Simulation summary

According to DFT-HSE06, ordered Na0.75Li0.25ReO4 [P-43m] has a calculated electronic band gap of 6.27 eV.
According to DD-r²SCANH with spin-orbit coupling, NaYS2 [R-3m] has a calculated electronic band gap of 3.95 eV. As measured, NaYS2 (R-3m) has a band gap of 4.01 eV (doped, band edge in photoluminescence excitation).